Simulation summary

r2SCAN+rVV10 predicts that SrCaZnBi2 (Cmc21) has a vibrational contribution to the entropy at 50 K of 42.5 J/(mol K), a vibrational contribution to the entropy at 100 K of 101.0 J/(mol K), a vibrational contribution to the entropy at 200 K of 178.0 J/(mol K), a vibrational contribution to the entropy at 298 K of 225.5 J/(mol K), a vibrational contribution to the entropy at 600 K of 311.5 J/(mol K) and a vibrational contribution to the entropy at 1000 K of 375.0 J/(mol K).
r2SCAN+rVV10 gives AgGaSiSe4 (I-4) a vibrational contribution to the entropy at 50 K of 42.0 J/(mol K), a vibrational contribution to the entropy at 100 K of 102.2 J/(mol K), a vibrational contribution to the entropy at 200 K of 193.2 J/(mol K), a vibrational contribution to the entropy at 298 K of 254.8 J/(mol K), a vibrational contribution to the entropy at 600 K of 371.7 J/(mol K) and a vibrational contribution to the entropy at 1000 K of 459.9 J/(mol K).
r2SCAN meta-GGA gives scheelite-type calcium selenate (CaSeO4) a vibrational contribution to the entropy at 50 K of 6.0 J/(mol K), a vibrational contribution to the entropy at 100 K of 26.4 J/(mol K), a vibrational contribution to the entropy at 200 K of 73.2 J/(mol K), a vibrational contribution to the entropy at 298 K of 112.8 J/(mol K), a vibrational contribution to the entropy at 600 K of 199.2 J/(mol K) and a vibrational contribution to the entropy at 1000 K of 271.2 J/(mol K).
r2SCAN+rVV10 predicts that SrLaAsSe (R3m) has a vibrational contribution to the entropy at 50 K of 19.6 J/(mol K), a vibrational contribution to the entropy at 100 K of 61.6 J/(mol K), a vibrational contribution to the entropy at 200 K of 121.6 J/(mol K), a vibrational contribution to the entropy at 298 K of 159.6 J/(mol K), a vibrational contribution to the entropy at 600 K of 228.0 J/(mol K) and a vibrational contribution to the entropy at 1000 K of 278.8 J/(mol K).
r2SCAN meta-GGA predicts that Ag3PdSc3O8 (C2/m) has a vibrational contribution to the entropy at 50 K of 40 J/(mol K), a vibrational contribution to the entropy at 100 K of 105 J/(mol K), a vibrational contribution to the entropy at 200 K of 230 J/(mol K), a vibrational contribution to the entropy at 298 K of 336 J/(mol K), a vibrational contribution to the entropy at 600 K of 566 J/(mol K) and a vibrational contribution to the entropy at 1000 K of 748 J/(mol K).
r2SCAN meta-GGA gives CaRh2 (Fd-3m) a vibrational contribution to the entropy at 50 K of 10.5 J/(mol K), a vibrational contribution to the entropy at 100 K of 37.2 J/(mol K), a vibrational contribution to the entropy at 200 K of 79.2 J/(mol K), a vibrational contribution to the entropy at 298 K of 107.1 J/(mol K), a vibrational contribution to the entropy at 600 K of 158.1 J/(mol K) and a vibrational contribution to the entropy at 1000 K of 195.9 J/(mol K).
r2SCAN meta-GGA gives K2NiP2 (Cmcm) a vibrational contribution to the entropy at 50 K of 21.5 J/(mol K), a vibrational contribution to the entropy at 100 K of 63.0 J/(mol K), a vibrational contribution to the entropy at 200 K of 128.0 J/(mol K), a vibrational contribution to the entropy at 298 K of 172.0 J/(mol K), a vibrational contribution to the entropy at 600 K of 255.5 J/(mol K) and a vibrational contribution to the entropy at 1000 K of 318.5 J/(mol K).
r2SCAN meta-GGA gives NaMnSb (P4/nmm) a vibrational contribution to the entropy at 50 K of 14.4 J/(mol K), a vibrational contribution to the entropy at 100 K of 43.8 J/(mol K), a vibrational contribution to the entropy at 200 K of 87.6 J/(mol K), a vibrational contribution to the entropy at 298 K of 115.8 J/(mol K), a vibrational contribution to the entropy at 600 K of 167.1 J/(mol K) and a vibrational contribution to the entropy at 1000 K of 205.2 J/(mol K).
r2SCAN+rVV10 predicts that SnGeSe4 (P-42c) has a vibrational contribution to the entropy at 50 K of 45.0 J/(mol K), a vibrational contribution to the entropy at 100 K of 101.4 J/(mol K), a vibrational contribution to the entropy at 200 K of 184.2 J/(mol K), a vibrational contribution to the entropy at 298 K of 239.4 J/(mol K), a vibrational contribution to the entropy at 600 K of 340.8 J/(mol K) and a vibrational contribution to the entropy at 1000 K of 417.0 J/(mol K).
r2SCAN meta-GGA predicts that SrCu2F8 (I-4) has a vibrational contribution to the entropy at 50 K of 37 J/(mol K), a vibrational contribution to the entropy at 100 K of 101 J/(mol K), a vibrational contribution to the entropy at 200 K of 210 J/(mol K), a vibrational contribution to the entropy at 298 K of 294 J/(mol K), a vibrational contribution to the entropy at 600 K of 465 J/(mol K) and a vibrational contribution to the entropy at 1000 K of 600 J/(mol K).
r2SCAN meta-GGA predicts that PdSO4 (palladous sulfate) (P42/m) has a vibrational contribution to the entropy at 50 K of 9.6 J/(mol K), a vibrational contribution to the entropy at 100 K of 28.8 J/(mol K), a vibrational contribution to the entropy at 200 K of 67.2 J/(mol K), a vibrational contribution to the entropy at 298 K of 100.8 J/(mol K), a vibrational contribution to the entropy at 600 K of 180.0 J/(mol K) and a vibrational contribution to the entropy at 1000 K of 249.0 J/(mol K).
r2SCAN meta-GGA predicts that Li2UMo2O10 (P-1) has a vibrational contribution to the entropy at 50 K of 39 J/(mol K), a vibrational contribution to the entropy at 100 K of 106 J/(mol K), a vibrational contribution to the entropy at 200 K of 236 J/(mol K), a vibrational contribution to the entropy at 298 K of 339 J/(mol K), a vibrational contribution to the entropy at 600 K of 560 J/(mol K) and a vibrational contribution to the entropy at 1000 K of 740 J/(mol K). Experimentally, it has a standard entropy of 340 J/(mol K) (powder, 298.15 K, adiabatic calorimetry).